| Compound | Symmetry | Case | Theory | Remark | Result | measured |
|---|---|---|---|---|---|---|
| tetragonal Al4Sb2SeSn | I-42m | - | PBEsol | - | lowest zone-center optical phonon frequency (negative if imaginary) 60.38 cm-1 | - |
| tetragonal AuCs2CuI6 | I4/mmm | - | r2SCAN+rVV10 | - | formation energy -0.83 eV/atom | - |
| Y0.5Bi0.5Al0.5Lu0.5O3/Sr0.5Ca0.5SnO3 on a (001) SrTiO3 substrate | - | - | a dielectric-dependent hybrid with spin–orbit coupling | - | ΔEv (first layer relative to the second layer) 1.968 eV; theoretical energy gap of the first layer 4.029 eV; theoretical energy gap of the second layer 4.999 eV | - |
| orthorhombic Al2O12P3Tl3 | Pnma | - | r2SCAN | - | electron m* (∥ a) 0.49 m_e; electron mass parallel to the c-axis 0.76 m_e; electron effective mass along b 4.0 m_e | - |
| trigonal CsO8S2V | P-3 | - | r2SCAN+U and HSE06 | - | highest polar longitudinal optical phonon frequency 1273 cm-1 | - |
| Sr5Rh2Ag | I4/mcm | - | r2SCAN | - | density of states at the Fermi energy 0.66 per eV per atom | - |
| rhombohedral Ca3S8Sc3Zn | R-3m | P-for-S substitution (P_S) (6-fold site), 1 in 16 | HSE12 | - | density of states N(E) averaged over approximately EF ± 0.4 eV 0.141 states/eV per atom | - |
| K2Te(110) on a CuInS2(110) substrate | - | - | r2SCAN+rVV10 | - | work of separation 0.751 J m-2; minimum interfacial distance 2.84 Å; interfacial dipole shift -2.08 eV | - |
| rhombohedral cadmium metastannate (CdSnO3) | R-3c | +2% biaxial strain in the (0001) plane | HSE06 | - | theoretical min. direct gap 2.201 eV; median energy of optical transitions 9.332 eV | unstrained CdSnO3 (Pnma): band gap 3.0 eV (powder) |
| hexagonal BiPO4 | P3121 | holes | r2SCAN with spin–orbit coupling | - | thermopower at 600 K for a doping level of 1e+18 cm⁻³ 794 μV/K; thermopower at 600 K for a doping level of 1e+19 cm⁻³ 595 μV/K; thermopower at 600 K for a doping level of 1e+20 cm⁻³ 397 μV/K; thermopower at 600 K for a doping level of 1e+21 cm⁻³ 205 μV/K | - |
| hexagonal AsPtY | P63/mmc | - | r2SCAN with spin–orbit coupling | The undoped crystal's own electrons and holes change the coefficient by 10 μV/K or more up to 10²¹ per cm³ at 300 K, up to 10²¹ at 600 K and up to 10²¹ at 900 K, and the second set's often at heavier doping and lower temperature too. Those values, of which some even have their sign reversed, hang on the overlap, and on giving electrons and holes the same relaxation time. r2SCAN can close a real gap | intrinsic Seebeck coefficient at 600 K with DOS scattering -11 μV/K | - |
| gamma-germanium(IV) nitride | Fd-3m | - | RPBE | - | formation energy 0.28 eV/atom | Ge3N4 (phase not stated): formation enthalpy -15.1 kcal/mol (298 K) |